First-principles data

Crystal & Symmetry & measured & Functional & Bulk elastic modulus [GPa] \\
\hline
NiCr2O4 & Ima2 & NiCr2O4 (I41/amd): bulk modulus 183 GPa (powder, 300 K, synchrotron XRD in helium-loaded diamond-anvil cell) & r2SCAN+U & 192 \\
Sr5YSe6 & C2/m & - & r2SCAN+rVV10 & 52 \\
C15 TaV$_2$ & #227 & bulk modulus 194 GPa (resonant ultrasound spectroscopy) & rev-vdW-DF2 & 203 \\
pyrite-type osmium diselenide & - & - & r2SCAN & 172 \\
La$_2$PdSn$_4$ & #38 & - & r2SCAN & 65 \\
ScCoBN & P4/nmm & - & r2SCAN & 228 \\
LiCaMg4Pd & Cmcm & - & PBEsol & 38 \\
MgMnTi(PO$_4$)$_3$ & #9 & - & r2SCAN+U & 133 \\
BaTi$_{10}$Tc$_8$Ge$_2$ & #123 & - & r2SCAN & 108 \\
V2O & P42/mnm & - & r2SCAN & 167 \\
La$_2$Cu$_2$GeSn & #187 & - & r2SCAN & 76 \\
V$_5$Ru & #65 & - & r2SCAN & 223 \\